DFT-PBE predicts that Na2CuAs [Cmcm, No. 63] has an average volume per atom of 21.4 Å³/atom. r2SCAN+U gives SrMnFe3O7 [Cc] a density of 4.52 g/cm³ and a signed distance to the hull of all other phases (positive above) of 31 meV atom⁻¹. DD-r2SCANH with spin-orbit coupling gives double perovskite barium calcium tungsten oxide [Fm-3m, No. 225] an energy by which the lowest direct gap exceeds the band gap with the DD-r2SCANH functional of 0.05 eV. DFT-PBE gives palladium diselenide(001) [Pa-3, No. 205] (6.3 Å slab) a surface energy γ of 0.18 J/m2. r2SCAN+U gives Li3FeSiO5 [C2, No. 5] a formation enthalpy of -2.38 eV/atom. SevenNet-l3i5 (machine-learned potential) predicts that B2 VRu (+1% (001) biaxial strain) has a lowest optical phonon frequency at Γ (imaginary shown as negative) of 23.14 cm⁻¹. DFT (r2SCAN) predicts that Mn5RhPd2 [R-3m, No. 166] has a density of 8.31 g/cm³, a cohesive energy of 4.06 eV/atom and a total density of states (TDOS) at E_F of 0.59 per eV per atom. DFT-PBEsol predicts that La5Ni2Ir3 [Immm, No. 71] has an average volume per atom of 23.4 Å³/atom. DFT-PBE predicts that ZnO [F-43m] (+2.4% biaxial strain in the (001) plane, other dimensions held) has a lowest optical phonon frequency at Γ (imaginary shown as negative) of 324.6 cm⁻¹. PBE+D4 gives Ga4TeSe2S [P2/m] (remark: doubtful: it includes the strain energy of another functional's geometry) a formation enthalpy of -0.53 eV/atom. DFT-PBE gives Al3As2Sb [P3m1, No. 156] (-1.5% (11-20) biaxial strain) a lowest optical phonon frequency at Γ (imaginary shown as negative) of 50.46 cm⁻¹. Measurements on CsSb2F7 (C2/c) find a volume of 18.58 Å³/atom (diffraction). DFT (r2SCAN) gives CsSb2F7 [Fmm2, No. 42] an average volume per atom of 19.9 Å³/atom. DFT-PBE gives LaRu2Si2 [I4/mmm, No. 139] a DOS within ~0.2 eV of E_F of 0.430 states/eV per atom. r2SCAN+U fit to orders gives manganese(II) chromate [P2_1/c, No. 14] (transition: Curie) a Curie-Weiss temperature from energy mapping of 153 K. DFT (r2SCAN) gives RuVSbO6 [P4_2nm, No. 102] a density of 6.31 g/cm³, a cohesive energy of 5.17 eV/atom and a total density of states (TDOS) at E_F of 0.22 per eV per atom. a calculation of effective masses (r2SCAN on HSE06+D3's structure, without spin-orbit coupling) gives Y2CBr2 [R-3m] an average hole effective mass of 1.73 m0, an electron effective mass for density of states calculations of 2.49 m0, a smallest principal electron effective mass from r2SCAN of 0.38 m0, a heaviest principal electron mass of 16.98 m0, an energy of the next band above the CBM at the same k-point, relative to the CBM of 3.33 eV and a valence-band DOS effective mass of 5.27 m0. r2SCAN, from the optical spectrum predicts that CsCl-type lithium auride [Pm-3m, No. 221] has a ħω_p (Drude) of 7.68 eV. r2SCAN+U gives CoMnIn2O6 [R3, No. 146] a total magnetic moment per atom of 0.60 μ_B/atom. r2SCAN+rVV10 gives BaHSBr [Cm] an average volume per atom of 29.4 Å³/atom. Experiment gives TlF3 (Pnma) a density of 8.65 g/cm³ (298 K). r2SCAN+rVV10 predicts that TlF3 [Pnma] has a density of 8.89 g/cm³, a signed distance to the hull of all other phases (positive above) of -236 meV atom⁻¹ and a cohesive energy of 3.32 eV/atom. Measurements on LiHgPO4 (P-421m) find a volume of 12.14 Å³/atom (293 K, diffraction). r2SCAN+rVV10 predicts that LiHgPO4 [P-42_1m, No. 113] has an average volume per atom of 12.1 Å³/atom. In experiments on NaBiS2 (alloy, Fm-3m), the band gap is 1.4 eV (nanostructure, optical absorption). HSE06@PBE predicts that sodium bismuth disulfide(11-20) [R-3m, No. 166] (8.0 Å slab) has a calculated bandgap energy of 2.51 eV. DFT (r2SCAN) predicts that lanthanum copper oxytelluride [P4/nmm, No. 129] has a formation enthalpy of -2.08 eV/atom. Experiment gives ZnSe (F-43m) a density of 5.3 g/cm³ (polycrystal, hot-pressed). DFT (r2SCAN) predicts that ZnSe [P63/mmc] has a density of 6.312 g/cm³, a mean NN distance of 2.668 Å, an a-axis lattice constant of 3.783 Å, a lattice parameter c of 6.129 Å and a min. NN distance for Zn of 2.668 Å.